| formula | space group | case | expt. | theory | volume per atom [Å^3/atom] |
|---|---|---|---|---|---|
| orthorhombic TaNi3 | - | -2% uniaxial strain along [100] | unstrained TaNi3 (Pmmn): volume = 12.34 Å³/atom (diffraction) | r2SCAN | 12 |
| Sb4SSe3Te2 | R3m | -1% biaxial strain in the (0001) plane | - | r²SCAN+D3(BJ) | 28 |
| PtInGe | P4/nmm | - | - | r²SCAN+rVV10 | 20 |
| La2Au5Ge3 | Ibam | - | - | r2SCAN | 21 |
| Fe3Ga | I4/mmm | - | Fe3Ga (Pm-3m): volume = 12.67 Å³/atom (diffraction) | PBEsol | 11 |
| Gd2Ge2O7 | P-1 | - | Gd2Ge2O7 (P1): volume = 13.02 Å³/atom (diffraction) | r2SCAN | 13 |
| Mo2RhNi | P4/mmm | - | - | LDA | 13 |
| TiTa3Cr8 | P3m1 | - | - | r2SCAN | 14 |
| Sr4LaO(BO3)3 | Cm | - | - | r2SCAN | 15 |
| CaSc2Pd3 | P4/mmm | - | - | r2SCAN | 19 |
| TiCdGa2 | P4/mmm | - | - | MS-PBEl | 17 |
| NbP2 | C2/m | -3% biaxial strain in the (010) plane | - | r²SCAN+rVV10 | 15 |
| CaLa2Ga3 | P4/mmm | +2.4% uniaxial strain along [001] | - | HSE06 | 26 |
| Ba2LaPd4Sn3 | P-4m2 | - | - | r2SCAN | 26 |
| Rh2ZnGe | P4/mmm | - | - | MS-PBEl | 14 |
| VCoGe2 | P4/nmm | - | - | SevenNet-l3i5 (machine-learned potential) | 14 |
| Rb2MoO4 | Pnma | - | Rb2MoO4 (C2/m): volume = 20.24 Å³/atom (diffraction) | r2SCAN | 20 |
| Ti2TaNb5 | P42/mmc | - | - | r2SCAN | 18 |
| NaCuHgSiSSe3 | P1 | - | - | SevenNet-0 (machine-learned potential) | 25 |
| Gd2Mo3O12 | Pba2 | - | volume = 17.03 Å³/atom (diffraction) | r2SCAN | 17 |
| Hf3NbC2N2 | P4/mmm | - | - | LDA | 11 |
| Fe2AlGeSi | Pmma | - | - | r2SCAN | 13 |
| Hg4ZnSe4Te | Imm2 | -1% biaxial strain in the (001) plane | - | r2SCAN | 29 |
| Zr8C2N3 | C2/m | - | - | r2SCAN | 15 |
| hexagonal diamond Si | - | - | Si (Fd-3m): volume = 20.02 Å³/atom (298 K, diffraction) | GFN1-xTB (tight binding) | 22 |
| Ac2PaPuN6 | P21/c | - | - | r2SCAN | 16 |
| Ti2Pd2InGa | P-6m2 | - | - | r2SCAN | 16 |
| CaIn2O4 | Cmcm | - | - | r²SCAN+D3(BJ) | 13 |
| Ba4La2Cu5TaO14 | P4/mbm | - | - | PBEsol | 14 |
| HP3-SiS2 | - | - | volume = 21.34 Å³/atom (diffraction) | PBEsol | 22 |
| Sr2CuZrS5 | Cmc21 | - | - | r2SCAN | 22 |
| W6Co7 | R-3m | - | - | r2SCAN | 13 |